Computed values

Q: What does r2SCAN meta-GGA give for La5AlSn2 (space group I4/mcm)?
A: The net moment is 0.23 μB/atom.

Task: estimate the DFT-LDA result for Ag2MnSn (space group Fm-3m) (on the lattice of MnPd2Sn).
Answer: net moment 0.94 μB/atom

Task: estimate the r²SCAN+U result for MnO6Sr2Te (space group I4/m).
Answer: net moment 0.00 μB/atom

Q: What does MVS give for CoCu2Ni3 (space group P-3m1)?
A: The net moment is 0.66 μB/atom.

Task: estimate the r2SCAN meta-GGA result for Eu2HN (space group R-3m).
Answer: net moment 3.50 μB/atom

Task: estimate the PBEsol+U result for a (11-20) film of V3PO7 (about 8 Å thick (on the ordered crystal's own axes), with Ti for the outermost V).
Answer: net moment 0.45 μB/atom

Task: estimate the r2SCAN meta-GGA result for MnFe4Zn (space group P-3m1).
Answer: net moment 2.28 μB/atom

Q: What does r²SCAN+U give for melilite CoGe2O7Sr2?
A: The net moment is 0.00 μB/atom.
Experimentally, it has a saturation moment per atom of 0.285 μB (in a saturating field, in the basal plane, 1.4 K, pulsed-field magnetization).

Task: estimate the r2SCAN meta-GGA result for Ir2FeGa (space group I4/mmm).
Answer: net moment 1.16 μB/atom

Q: What does r2SCAN meta-GGA give for AgAlCoCu (space group Pmmm) (on the lattice of PtAgCuAl)?
A: The net moment is 0.43 μB/atom.

Q: What does r2SCAN meta-GGA give for Co3Fe2Mn (space group P4/mmm)?
A: The net moment is 2.33 μB/atom.

Task: estimate the r2SCAN meta-GGA result for N4Ta2Zn (space group P212121).
Answer: net moment 0.00 μB/atom

Task: estimate the r2SCAN meta-GGA result for Au4ZnGa7 (space group P-43m).
Answer: net moment 0.00 μB/atom

Task: estimate the r²SCAN+rVV10 result for Ir3Ni (space group I4/mmm).
Answer: net moment 0.31 μB/atom

Q: What does r2SCAN meta-GGA give for MgNaSb (space group P4/nmm)?
A: The net moment is 0.00 μB/atom.

Task: estimate the r²SCAN+U result for AsBiMnO5 (space group P-1).
Answer: net moment 0.00 μB/atom

Task: estimate the r2SCAN meta-GGA result for EuN3Ni3 (space group P4/nmm) (remark: the magnetic order is undecided).
Answer: net moment 0.67 μB/atom

Task: estimate the HSE06+D3(BJ) result for Se6Sn2V (space group C2/m) (+1% uniaxial strain along [010]) (remark: doubtful: the k-mesh, or the interpolation on it, may be too coarse).
Answer: net moment 0.13 μB/atom

Q: What does r²SCAN+rVV10 give for C32H36FeN4 (space group P-1)?
A: The net moment is 0.03 μB/atom.

Task: estimate the r2SCAN meta-GGA result for Ti3Ir2Pt (space group P4/mmm).
Answer: net moment 0.00 μB/atom

Task: estimate the DFT (PBEsol) result for La2NiO4 (space group I4/mmm) (+1% biaxial strain in the (001) plane).
Answer: net moment 0.08 μB/atom

Q: What does r2SCAN meta-GGA give for Co4HfZn (space group F-43m)?
A: The net moment is 0.94 μB/atom.

Task: estimate the r2SCAN meta-GGA result for B4Co4Gd (space group P42/nmc).
Answer: net moment 1.07 μB/atom

Q: What does r²SCAN+U give for Ni3O6Te (space group R3)?
A: The net moment is 0.00 μB/atom.